| Element | First ionization energy (eV) |
|---|---|
| Ga | 6.00 |
| Ge | 7.90 |
| As | 9.79 |
| Se | 9.75 |
| Br | 11.81 |
| Kr | 14.00 |
| Rb | 4.18 |
| Sr | 5.69 |
| Y | 6.22 |
| Zr | 6.63 |